Calculated properties

orthorhombic Zr2WGe6 (C222) | DFT-PBEsol | frequency of the lowest Γ-point optical mode (negative values denote imaginary frequencies) 87.30 cm⁻¹
tetragonal Mn2CrAl (P4/mmm) | DFT-r2SCAN | average imaginary part of the interband relative permittivity (800–2500 nm) 22
Fe2PtCu (Pmmn) | DFT-r2SCAN | closest Fe–Fe contact distance 2.46 angstrom | Pt–Cu nearest-neighbor distance 2.58 angstrom
Rb3ClBr2 (P-3m1) | DFT (LDA) | theoretical direct band gap 3.911 eV
TiNb3O6 (R-3), (21-31) surface | DFT-r2SCAN | γ_surf 1.15 J/m2
trigonal GaGeO3 (P-31m) | DFT-r2SCAN | electronic dielectric constant 3.73 | lowest zone-centre optical mode frequency 143 cm⁻¹ | highest zone-centre vibrational frequency including the LO shift 788 cm⁻¹ | mean infrared-active phonon frequency 305 cm⁻¹
tetragonal digallium pentatelluride (I4/m) | DSH | theoretical energy band gap 1.69 eV; vs experiment: Ga2Te5 (I4/m): smallest direct gap = 1.36 eV (film, optical absorption corrected for scattering)
monoclinic RbMn5Se8 (C2/m) | DFT-r2SCAN | saturation magnetization 0.73 T | spin polarization at EF 100 %
α-quartz SiO2 (P3221), C on Si's site next to Zr on Si's site | DFT-r2SCAN | charge-state transition level (+/0) referenced to the VBM 0.38 eV | charge-state transition level (0/−) referenced to the VBM 5.44 eV
orthorhombic ordered Ta0.5Nb0.5N (Pmm2) | TM | formation energy from the elements -1.28 eV/atom
tetragonal ZnAc2O4 (I4/mmm), +1% biaxial strain parallel to (001), zero out-of-plane strain | AK13 | electron effective mass 0.62 m_0
orthorhombic Y3Pd3InAl2 (Amm2), (010) surface, YPdIn termination above Al | DFT-r2SCAN | workfunction 3.72 eV
orthorhombic LaIrIn4 (Cmcm) | DFT-r2SCAN (remark: metallic, and in good metals electrons carry most of the heat) | ratio of bulk modulus to shear modulus 2.35 | longitudinal acoustic velocity 3.69 km/s | transverse sound velocity 1.92 km/s | average sound velocity 2.15 km/s | Debye temperature (ΘD) 222 K | κL,min 0.51 W/m-K
KPO3 (P21/c), Cl on O's site, site 4e at 0.27 0.55 0.03 | DFT-HSE06 | charge-state transition level (+/−) referenced to the VBM 4.03 eV | charge-state transition level (+/−) under the CBM 3.00 eV
trigonal PbMgNiF6 (P-31c) | r²SCAN+U | mean atoms-in-molecules (AIM) charge on Pb 1.66 e | mean atoms-in-molecules (AIM) charge on Mg 1.79 e | mean atoms-in-molecules (AIM) charge on Ni 1.48 e | mean atoms-in-molecules (AIM) charge on F -0.82 e
monoclinic Mg5Si2O8F2 (P2_1/c), conduction electrons | r²SCAN + spin-orbit coupling | Seebeck coefficient α for a doping density of 1e+18/cm³ at 600 K -479 μV K⁻¹ | Seebeck coefficient α for a doping density of 1e+19/cm³ at 600 K -284 μV K⁻¹ | Seebeck coefficient α for a doping density of 1e+20/cm³ at 600 K -114 μV K⁻¹
triclinic Sb3AsS4Br3Cl (P1), (10-1) surface | DFT-r2SCAN | γ_surf 0.07 J/m2
MoSe2 on HfSe2 | r²SCAN+rVV10 with HSE06 band edges (remark: this method failed a lab check: barrier for holes) | valence band discontinuity ΔEv (positive if higher in the bottom layer) -0.244 eV
Zr4Zn2O (C2/m) | DFT-r2SCAN (remark: without LO-TO splitting) | ω_max(Γ) 441 cm⁻¹
monoclinic KCdZnBr5 (C2/c) | r²SCAN+rVV10 | Zn–Br nearest-neighbor distance 2.40 angstrom | Cd–Br nearest-neighbor distance 2.64 angstrom | K–Br nearest-neighbor distance 3.23 angstrom
Sr3CoC3P2N (Pm) | evGW0@PBEsol | theoretical energy band gap 1.25 eV
rhombohedral SrZrCl6 (R-3) | r²SCAN+rVV10 | electron effective mass 4.90 m_0
scandium sesquiselenide, nanosheet, bilayer, 0° twist, Se over deeper-lying Se | WC | theoretical energy band gap 1.35 eV
RuIrPd (P3m1), 99Ru Mössbauer spectrum | DFT-r2SCAN | average isomer shift relative to Ru metal -0.02 mm/s
K3P6N11 (P4132), S on N's site, site 12d at 0.12 0.2 0.45 | r²SCAN with HSE06 band edges | ZPL (h⁺ capture at q = -1) 3.33 eV | reorganization energy for hole capture by the q = -1 defect 1.66 eV | mean phonon energy of the q → q + 1 hole-capture transition with q = -1 56 meV | classical hole capture barrier from the configuration coordinate diagram (initial charge -1) 0.42 eV | photoluminescence peak energy for radiative recombination of a valence-band hole with the defect in charge state -1 1.66 eV | emission linewidth at room temperature for hole capture by the -1 charge state 0.81 eV
rhombohedral ordered SnS0.25Se0.75 (R-3m) | DFT-r2SCAN | frequency of the lowest Γ-point optical mode (negative values denote imaginary frequencies) -59.22 cm⁻¹
monoclinic C6H4BrClO (P2_1/c) | r²SCAN+rVV10 | H–O nearest-neighbor distance 0.99 angstrom | C–H nearest-neighbor distance 1.08 angstrom | C–O nearest-neighbor distance 1.37 angstrom | closest C–C contact distance 1.38 angstrom | C–Cl nearest-neighbor distance 1.73 angstrom | C–Br nearest-neighbor distance 1.89 angstrom
monoclinic AgAsOSe (P2_1) | DFT-r2SCAN | hull distance 60 meV atom⁻¹ | E_coh 3.33 eV/atom | density ρ 5.46 g/cm3
Au(111) grown on XeIF7(112) | r²SCAN+rVV10 (remark: this method failed a lab check: work of separation) | separation work 0.326 J/m2
Ag2MgF5 (Pbcn) | DFT-r2SCAN | slope of ln(magnetic moment) vs. ln(volume) 0.02 | inverse volume compressibility 32.6 GPa
double perovskite Sr2YOsO6 | DFT-r2SCAN | net magnetic moment μ 0.00 Bohr magnetons per atom
Ca2Ni3IrSi4 (P-4m2) | DFT-r2SCAN | CIE L* 79 | a* (CIELAB colour) -1 | b* (CIELAB color) 9 | C* 9